1. cotunnite-type CaH2 (space group Pnma): r²SCAN formation energy from the elements -0.68 eV/atom; vs measured: formation enthalpy -181.5 kJ/mol, or -0.627 eV/atom (orthorhombic)
2. tetragonal W2MnFe5B2 (space group P4/mbm): r²SCAN net spin moment with SOC 0.92 μB per formula unit
3. triclinic MgV2O2F6 (space group P1), 600 K: r2SCAN+U intragrain lattice thermal conductivity along a for a grain size of 100 nm 2.0 W/(m K), intragranular κ_lat along the b axis (grain size 100 nm) 2.0 W/(m K), lattice thermal conductivity along the c axis within a single 100 nm grain 1.3 W/(m K)
4. triclinic Cu2InAlSe3S (space group P1): r²SCAN elastic constant C24 0.6 GPa, elastic constant C25 0.0 GPa, elastic constant C26 0.9 GPa, elastic constant C34 0.6 GPa, elastic constant C35 -0.5 GPa, elastic constant C36 0.0 GPa
5. brookite (TiO2): r²SCAN cV(298 K) 0.691 J g⁻¹ K⁻¹
6. cubic Lu3TlC (space group Pm-3m), holes in the valence band: r2SCAN + spin-orbit coupling (remark: The undoped crystal's own electrons and holes change the coefficient by 10 μV/K or more up to 10²⁰ per cm³ at 300 K, up to 10²⁰ at 600 K and up to 10²¹ at 900 K, and the second set's often at heavier doping and lower temperature too. Those values, of which some even have their sign reversed, hang on the overlap, and on giving electrons and holes the same relaxation time. r2SCAN can close a real gap. HSE06 gives these bands no gap) 600 K Seebeck coefficient when doped to 1e+18 carriers per cubic centimeter -51 μV/K, 600 K Seebeck coefficient when doped to 1e+19 carriers per cubic centimeter -47 μV/K, 600 K Seebeck coefficient when doped to 1e+20 carriers per cubic centimeter -3 μV/K, 600 K Seebeck coefficient when doped to 1e+21 carriers per cubic centimeter 96 μV/K
7. cubic ZrC: HSE06 N(E) within ~0.4 eV of EF 0.113 states/eV per atom, modulus of rigidity (Hill average) 182.5 GPa, VRH-averaged elastic modulus E 436.2 GPa, elastic tensor component C11 496.7 GPa, elastic tensor component C12 109.1 GPa, elastic tensor component C44 175.4 GPa; vs measured: shear modulus 162 GPa, Young's modulus 402 GPa (before irradiation), C11 470 GPa (roughly, at room temperature, from phonon dispersion curves), C12 100 GPa (roughly, at room temperature, from phonon dispersion curves), C44 159.3 GPa (single crystal, 298 K, carbon-deficient, ZrC0.89 to ZrC0.94)
8. rhombohedral Mn4GeTe5 (space group R-3m): r2SCAN+rVV10 (remark: not the ground state; doubtful: it includes the strain energy of another functional's geometry) formation energy from the elements -0.41 eV/atom
9. rhombohedral NaBiTi2O6 (space group R3): r²SCAN me* 1.46 m₀
10. tetragonal Mg4Cu4As3P (space group I4mm): LDA (remark: doubtful: it includes the strain energy of another functional's geometry) mixing energy relative to MgCuAs and MgCuP in the P4/nmm structure 3.080 meV atom⁻¹
11. α-NaMnO2 (space group C2/m): r2SCAN+U Na-site Vzz -1.09 ×10²¹ V/m², sodium electric field gradient (EFG) asymmetry parameter 0.62, Na NQCC (absolute value) 2.75 MHz, highest ν_NQR(Na) 1.46 MHz, Mn-site Vzz -2.75 ×10²¹ V/m², manganese electric field gradient (EFG) asymmetry parameter 0.65
12. trigonal RbHgRuBr6 (space group P312): r2SCAN+rVV10 E_above_hull 65 meV atom⁻¹, E_coh 2.67 eV/atom, calculated density 4.66 g/cc, formation energy per atom including spin-orbit coupling -0.755 eV/atom
13. tetragonal MgHgSe2 (space group I-42d), uniaxial strain ε = -1% along [001]: PBEsol strain energy Es 0.204 meV atom⁻¹, uniaxial stress σ (positive in tension) -0.235 GPa
14. C10H8AgN3O2 (space group P2/c), electrons: r2SCAN + spin-orbit coupling (remark: The undoped crystal's own electrons and holes change the coefficient by 10 μV/K or more up to 10¹⁹ per cm³ at 900 K, and the second set's often at heavier doping and lower temperature too. Those values hang on the gap, and on giving electrons and holes the same relaxation time. r2SCAN usually makes a gap too narrow. HSE06 gives these bands a gap of 2.16 eV) highest power factor normalised by the relaxation time at 300 K 8.0 ×10¹⁰ W/(m K² s), highest power factor normalised by the relaxation time at 600 K 14 ×10¹⁰ W/(m K² s)
15. trigonal Ca3Mg2Cu2P4 (space group P-3m1), neutral Va_{Cu} center, cell size N_atoms = 33: r²SCAN computed largest Eg near the Fermi energy 0.613 eV, computed electronic gap between occupied and empty levels 0.000 eV
16. triclinic FeGa2SnO6 (space group P1): HSE06 maximum absolute local magnetic moment on Fe (atomic-sphere integration) 3.42 Bohr magnetons
17. tetragonal Ta9NbO25 (space group I-4): r²SCAN effective mass of conduction electrons within the a–b plane 4.0 m₀, electron effective mass along c 0.73 m₀
18. Zn2SiO4 (space group I-42d), interstitial O, in the growth that favours it most: r2SCAN with HSE06 band edges (remark: further charges may be stable) formation energy with the Fermi level at midgap 3.36 eV
19. tetragonal ZrTaRu2 (space group P4/mmm), uniaxial strain ε = -1.2% along [100]: r2SCAN+D3(BJ)-ATM cell volume per atom 16.3 Å³/atom
20. Ruddlesden–Popper NaNdTiO4 (space group P4/nmm), Mg_{Nd} center: r2SCAN with HSE06 band edges (remark: further charges may be stable; The perfect crystal gains by a distortion that a defect or a carrier set off in another calculation, so it is probably unstable at 0 K, and these numbers are for the undistorted form) ZPL energy for electron capture by the 0 charge state 2.99 eV, lattice relaxation energy for electron capture by the 0 charge state 1.19 eV, average phonon energy for electron capture in charge state 0 45 meV, classical activation energy for non-radiative electron capture by a centre of charge 0 0.68 eV, free-to-bound emission peak (radiative electron capture, initial q = 0) 1.80 eV, luminescence band width at 300 K for capture of an electron by the defect with charge 0 0.65 eV
21. tetragonal Hf4ZrRu5 (space group P4/mmm): r²SCAN computed Eg^SOC 0.00 eV
22. Nb2PtSe4S2 (space group C2/m): r2SCAN+rVV10 layer thickness between outermost atomic planes 4.00 Å, interlayer distance in the bulk crystal 6.15 Å, shortest distance between atoms in adjacent layers 3.49 Å
23. cubic LiZrIrSn (space group F-43m): r²SCAN E_above_hull 0.0 meV atom⁻¹, E_coh 5.26 eV/atom, calculated density 10.09 g/cc, formation energy per atom including spin-orbit coupling -0.844 eV/atom
24. monoclinic TiRh2P12 (space group C2/c): HSE06 computed bandgap 0.00 eV